Calculated properties

1. YVOSe2 (C2/m): r2SCAN isochoric heat capacity (50 K) 29.0 J/(mol K), isochoric heat capacity (100 K) 67.5 J/(mol K), isochoric heat capacity (200 K) 101.0 J/(mol K), isochoric heat capacity (298 K) 112.5 J/(mol K), isochoric heat capacity (600 K) 121.5 J/(mol K), isochoric heat capacity (1000 K) 123.5 J/(mol K)
2. HfNb3C2As2 (P3m1): r2SCAN energy above hull 4 meV/atom, cohesive energy 6.68 eV/atom, states at Fermi level 0.24 per eV per atom, unenhanced Sommerfeld coefficient 4.56 mJ/(mol K²), density 8.93 g/cm³, formation energy with spin-orbit coupling -0.856 eV/atom
3. Cr2Rh6Pt (C2/m): r2SCAN energy above hull 46 meV/atom, cohesive energy 5.16 eV/atom, states at Fermi level 1.05 per eV per atom, unenhanced Sommerfeld coefficient 22.23 mJ/(mol K²), density 12.27 g/cm³, formation energy with spin-orbit coupling -0.129 eV/atom
4. VIr4Ge3 (#139): PBEsol+DMFT electronic heat capacity coefficient γ 49.472 mJ/(mol K²)
5. hexagonal zirconium monoxide (ZrO): r2SCAN volume at 300 K 12.98 Å³/atom, density at 300 K 6.86 g/cm³, static bulk modulus 210 GPa, bulk modulus at 0 K 205 GPa, bulk modulus at 300 K 203 GPa, heat capacity at constant pressure at 300 K 40.4 J/(mol K); vs experiment: ZrO (Fm-3m): volume = 12.33 Å³/atom (diffraction)
6. Ca2Rh5GaGe2 (#127): r2SCAN energy above hull 49 meV/atom, cohesive energy 4.88 eV/atom, states at Fermi level 0.34 per eV per atom, unenhanced Sommerfeld coefficient 8.0 mJ/(mol K²), density 8.22 g/cm³
7. PtV2S6 (#12): r2SCAN+rVV10 energy above hull 86 meV/atom, cohesive energy 4.60 eV/atom, states at Fermi level 0.18 per eV per atom, unenhanced Sommerfeld coefficient 3.69 mJ/(mol K²), density 5.14 g/cm³, formation energy with spin-orbit coupling -0.768 eV/atom
8. AlVSbO6 (#102): r2SCAN+U vibrational entropy (50 K) 2.7 J/(mol K), vibrational entropy (100 K) 18.0 J/(mol K), vibrational entropy (200 K) 69.3 J/(mol K), vibrational entropy (298 K) 122.4 J/(mol K), vibrational entropy (600 K) 249.3 J/(mol K), vibrational entropy (1000 K) 356.4 J/(mol K)
9. Ni3Zn2Ge (#65): r2SCAN energy above hull 29 meV/atom, cohesive energy 3.69 eV/atom, states at Fermi level 0.49 per eV per atom, unenhanced Sommerfeld coefficient 6.90 mJ/(mol K²), density 8.90 g/cm³
10. MnTi4Se8 (C2/m): r2SCAN energy above hull 0.0 meV/atom, cohesive energy 4.53 eV/atom, states at Fermi level 0.36 per eV per atom, unenhanced Sommerfeld coefficient 11.0 mJ/(mol K²), density 5.21 g/cm³
11. Ba2AuZn3In4 (#115): r2SCAN energy above hull 62 meV/atom, cohesive energy 2.60 eV/atom, states at Fermi level 0.46 per eV per atom, unenhanced Sommerfeld coefficient 10.9 mJ/(mol K²), density 7.26 g/cm³, formation energy with spin-orbit coupling -0.449 eV/atom
12. Sc2WC2 (#15): a learned potential, quasi-harmonic to first order, at constant pressure, without any electrons' part, on a structure that the potential relaxed and DFT didn't heat capacity at constant pressure at 300 K by a learned potential 95.5 J/(mol K)
13. Y2HfAlN (#123): r2SCAN energy above hull 115 meV/atom, cohesive energy 5.54 eV/atom, states at Fermi level 0.67 per eV per atom, unenhanced Sommerfeld coefficient 7.90 mJ/(mol K²), density 6.58 g/cm³, formation energy with spin-orbit coupling -0.940 eV/atom
14. Ba2Ni2Au (#71): r2SCAN energy above hull 181 meV/atom, cohesive energy 3.52 eV/atom, states at Fermi level 0.63 per eV per atom, unenhanced Sommerfeld coefficient 7.40 mJ/(mol K²), density 8.00 g/cm³, formation energy with spin-orbit coupling -0.165 eV/atom
15. HfTiCN (#160): PBEsol+DMFT electronic heat capacity coefficient γ 3.152 mJ/(mol K²)
16. ε-dititanium nitride (Ti2N): r2SCAN lowest optical phonon at the zone centre (negative if imaginary) 77.52 cm⁻¹, mean linear thermal expansion coefficient at 300 K 5.643 10⁻⁶/K, mean Grüneisen parameter at 300 K 1.383, heat capacity at constant pressure at 300 K 59.07 J/(mol K), entropy at 298.15 K 51.99 J/(mol K)
17. Ta4Fe7Ge6 (#229): r2SCAN energy above hull 105 meV/atom, cohesive energy 5.27 eV/atom, states at Fermi level 0.41 per eV per atom, unenhanced Sommerfeld coefficient 16.3 mJ/(mol K²), density 10.97 g/cm³, formation energy with spin-orbit coupling -0.105 eV/atom
18. CSi2 (#119): PBEsol lowest optical phonon at the zone centre (negative if imaginary) 153.7 cm⁻¹, mean linear thermal expansion coefficient at 300 K 0.017 10⁻⁶/K, mean Grüneisen parameter at 300 K 0.004, heat capacity at constant pressure at 300 K 51.12 J/(mol K), entropy at 298.15 K 44.58 J/(mol K)
19. CaLa2Sn2 (P4/mbm): r2SCAN energy above hull 1 meV/atom, cohesive energy 4.17 eV/atom, states at Fermi level 0.41 per eV per atom, unenhanced Sommerfeld coefficient 4.80 mJ/(mol K²), density 5.63 g/cm³, formation energy with spin-orbit coupling -0.883 eV/atom
20. Mg4Pt2AlGe (#187): r2SCAN energy above hull 14 meV/atom, cohesive energy 3.91 eV/atom, states at Fermi level 0.15 per eV per atom, unenhanced Sommerfeld coefficient 2.80 mJ/(mol K²), density 6.91 g/cm³, formation energy with spin-orbit coupling -0.692 eV/atom
21. Sm2MoO6 (C2/c): r2SCAN isochoric heat capacity (50 K) 31.5 J/(mol K), isochoric heat capacity (100 K) 79.2 J/(mol K), isochoric heat capacity (200 K) 141.3 J/(mol K), isochoric heat capacity (298 K) 172.8 J/(mol K), isochoric heat capacity (600 K) 207.9 J/(mol K), isochoric heat capacity (1000 K) 217.8 J/(mol K)
22. Sc2Ni4Al3 (#64): r2SCAN energy above hull 53 meV/atom, cohesive energy 4.75 eV/atom, states at Fermi level 0.55 per eV per atom, unenhanced Sommerfeld coefficient 11.61 mJ/(mol K²), density 5.22 g/cm³
23. ordered YSb0.75As0.25 (#221): PET-OMAD-S (machine-learned potential) mean linear thermal expansion coefficient at 300 K 12.37 10⁻⁶/K, mean Grüneisen parameter at 300 K 1.584, heat capacity at constant pressure at 300 K 49.02 J/(mol K), entropy at 298.15 K 77.92 J/(mol K)
24. PdGe4 (Ccce): r2SCAN energy above hull 242 meV/atom, cohesive energy 3.85 eV/atom, states at Fermi level 0.28 per eV per atom, unenhanced Sommerfeld coefficient 3.30 mJ/(mol K²), density 7.38 g/cm³